First-principles data

| Crystal | Symmetry | Case | Method | Remark | Result | observed |
|---|---|---|---|---|---|---|
| MgPd$_5$Y$_4$ | No. 123 | - | r²SCAN | - | ratio of absorption cross-section to particle volume for a small sphere suspended in water at wavelengths of 400 to 700 nm 32 μm²/μm³; ratio of absorption cross-section to particle volume for a small sphere suspended in water at wavelengths of 700 to 1350 nm 6.2 μm²/μm³ | - |
| CoF$_7$Na$_3$ | No. 8 | - | r²SCAN + SOC | - | magnetocrystalline anisotropy K 0.46 MJ/m³; magneto-crystalline anisotropy energy E$_{MCA}$ 0.40 meV per magnetic atom; magnetic polarization J (spin only) 0.08 T | - |
| Mn$_2$SnV | No. 225 | - | r²SCAN | - | interband ε$_2$ at 0.5 eV 12; interband ε$_2$ at 0.75 eV 17; interband ε$_2$ at 1 eV 15; interband ε$_2$ at 1.25 eV 19; interband ε$_2$ at 1.5 eV 16; interband ε$_2$ at 2 eV 29 | - |
| yttrium oxycyanamide (Y$_2$O$_2$(CN$_2$)) | No. 194 | CB electrons | HSE06 + SOC | - | Seebeck coefficient α for a doping density of 1e+18/cm³ at 600 K -564 μV K⁻¹; Seebeck coefficient α for a doping density of 1e+19/cm³ at 600 K -366 μV K⁻¹; Seebeck coefficient α for a doping density of 1e+20/cm³ at 600 K -182 μV K⁻¹; Seebeck coefficient α for a doping density of 1e+21/cm³ at 600 K -70 μV K⁻¹ | - |
| AlAs$_2$In$_5$P$_4$ | No. 1 | (010) in-plane biaxial strain of +1% | PBEsol | - | atomic volume 25.5 Å³ per atom | - |
| Bi$_4$Se$_3$Te$_3$ | No. 160 | - | r²SCAN+rVV10 | - | formation enthalpy -0.37 eV atom⁻¹ | - |
| GaSb$_{0.375}$As$_{0.625}$/GaSb$_{0.25}$As$_{0.75}$ on a (001) In$_{0.4375}$Al$_{0.5625}$As substrate | - | - | HSE06 + SOC | - | barrier height for electrons going from the first layer to the second layer -0.091 eV; barrier height for holes going from the first layer to the second layer 0.063 eV; computed E$_g$(first layer) 0.709 eV; computed E$_g$(second layer) 0.682 eV | - |
| cubic PbSe(100)/orthorhombic BaTiO$_3$(100) heterojunction | - | - | r²SCAN+rVV10 with HSE06 band edges | - | barrier height for holes going from the film to the substrate 2.75 eV | - |
| Hg$_3$MgS$_4$ | No. 121 | temperature: 900, bands: hse06, carriers: electrons, doping: 19 | phonons at Γ and the response to a field (r²SCAN+rVV10) | - | low-frequency dielectric constant used as input to AMSET 16.3; effective energy of the polar optical phonons 21 meV | - |
| Na2Zn3ScF12 | R-3m | - | r²SCAN | - | site-resolved magnetic moment (Zn) 0.09 μB | - |
| 2H-AgInO$_2$ | No. 194 | - | HSEsol | - | computed direct band gap 2.486 eV | AgInO2 (3-layer polytype, R-3m): smallest direct gap 3.0 eV (powder, diffuse reflectance) |
| ScSe$_2$Tl | No. 166 | hole carriers | r²SCAN + SOC | The undoped crystal's own electrons and holes change the coefficient by 10 μV/K or more up to 10¹⁸ per cm³ at 900 K, and the second set's often at heavier doping and lower temperature too. Those values hang on the gap, and on giving electrons and holes the same relaxation time. r2SCAN usually makes a gap too narrow. HSE06 gives these bands a gap of 0.88 eV | Seebeck coefficient α for a doping density of 1e+18/cm³ at 900 K 313 μV K⁻¹; Seebeck coefficient α for a doping density of 1e+19/cm³ at 900 K 287 μV K⁻¹; Seebeck coefficient α for a doping density of 1e+20/cm³ at 900 K 124 μV K⁻¹ | - |
| BiO$_4$Y | No. 13 | - | r²SCAN+rVV10 | - | theoretical density 7.71 g cm⁻³; energy relative to the most stable decomposition products -17 meV atom⁻¹; cohesive energy per atom 5.33 eV atom⁻¹ | - |
| SbGaF6 | R-3 | - | HSE06 | without LO-TO splitting | highest-frequency Γ mode without LO–TO splitting 597 cm⁻¹ | - |
| Y8As3TeSe4 | R-3m | - | r²SCAN+rVV10 | - | yttrium 4d occupation number per atom 2.1; arsenic 4s occupation number per atom 1.5; band center ε_4s − E$_F$ of occupied As states -11.51 eV; arsenic 4p occupation number per atom 3.9; band center ε_4p − E$_F$ of occupied As states -3.38 eV; tellurium 5s occupation number per atom 1.6 | - |
| Bi$_2$O$_7$Si$_2$ | No. 12 | - | r²SCAN | - | atomic volume 13.9 Å³ per atom | - |
| Cl$_6$HgLaRb | No. 163 | - | r²SCAN+rVV10 | - | rubidium 4p occupation number per atom 6.0; occupied Rb 4p band center relative to the valence band maximum -8.35 eV; lanthanum 5d occupation number per atom 1.5; lanthanum 4f occupation number per atom 0.2; occupied La 4f band center relative to the valence band maximum -0.88 eV; mercury 5d occupation number per atom 10 | - |
| N$_5$Si$_3$Y | No. 19 | - | r²SCAN | signs depend on the cell's orientation | piezoelectric modulus d$_{14}$ 11.7 pC/N; piezoelectric modulus d$_{25}$ 6.7 pC/N; piezoelectric modulus d$_{36}$ 2.8 pC/N | - |
| NiPt$_5$Sc$_4$ | No. 12 | - | r²SCAN | - | minimum nickel–platinum bond distance d$_{min}$ 2.59 angstrom; minimum scandium–platinum bond distance d$_{min}$ 2.69 angstrom | - |
| Na$_2$PaS$_6$Sm$_2$ | No. 12 | - | r²SCAN+rVV10 | - | hole band mass in a direction inclined at 7° to [100] 15 m_0; hole effective mass along [010] 26 m_0 | - |
| Ge$_5$Ir$_2$La$_5$ | No. 12 | - | r²SCAN | - | average Bader charge of La 1.48 e; average Bader charge of Ir -1.38 e; average Bader charge of Ge -0.92 e | - |
| Cl$_4$Gd | No. 12 | - | r²SCAN+rVV10 | - | minimum Cl–Cl interatomic distance 2.01 angstrom; minimum gadolinium–chlorine bond distance d$_{min}$ 2.67 angstrom | - |
| B$_2$Cr$_3$V | No. 42 | +0.8% uniaxial strain parallel to [001] | PET-OMat-S (machine-learned potential) | - | lowest zone-center optical phonon frequency (negative if imaginary) -169.8 cm⁻¹ | - |
| Fe$_2$Hf$_6$N | No. 14 | - | r²SCAN | - | absolute value of the spin moment μ$_S$ at the Fe site (SOC included) 1.24 μB | - |
| Ac$_2$GeMgO$_6$ | No. 123 | - | r²SCAN | - | distance to the convex hull 32 meV atom⁻¹; cohesive energy per atom 6.06 eV atom⁻¹; theoretical density 8.75 g cm⁻³; energy of formation including the spin-orbit interaction -3.082 eV atom⁻¹ | - |
| B2 RuV | - | - | optB86b-vdW+SOC | - | near-Fermi-level density of states (DOS, window half-width ≈ 0.2 eV) 1.679 states/eV per atom | - |
| Ac$_2$H$_4$S$_2$Sr | No. 139 | - | r²SCAN | - | atomic volume 19.2 Å³ per atom | - |
| C16H12BrN | C2 | - | r²SCAN+rVV10 | - | atomic volume 10.3 Å³ per atom | - |
| Pt$_6$VW | No. 187 | - | r²SCAN | - | formation enthalpy -0.38 eV atom⁻¹ | - |
| In$_2$Se$_4$SrU | No. 10 | - | r²SCAN+rVV10 | - | m*$_{DOS}$ (electrons) 2.4 m_0; effective density of states at the conduction band edge at room temperature 9e+19 cm^-3; energy offset of the next same-spin conduction band 0.18 eV; valence-band hole effective mass 0.87 m_0; m$_h$* (DOS) 0.94 m_0; effective density of states in the valence band at room temperature 2.3e+19 cm^-3 | - |
| IrRhW$_2$ | No. 65 | - | HSE06 | - | computed energy gap 0.00 eV | - |
| Ca$_3$InPt$_2$ | No. 71 | - | r²SCAN | - | minimum calcium–platinum bond distance d$_{min}$ 2.88 angstrom; minimum platinum–indium bond distance d$_{min}$ 2.98 angstrom | - |